According to r²SCAN+U, CaNiPtO4 in Imma has a magnetic moment per atom of 0.00 μB per atom.
At the HSEsol level, ordered Mg0.8Zn0.2Se in Cmc21 shows a magnetic moment per atom of 0.00 μB per atom.
At the PBEsol+SOC level, MnCo2Sn in Fm-3m shows a magnetic moment per atom of 1.26 μB per atom. In experiments on it, the saturation moment per atom is 1.27 μB (saturation magnetisation).
At the r²SCAN level, Mo5CoRh6 in Immm shows a magnetic moment per atom of 0.16 μB per atom.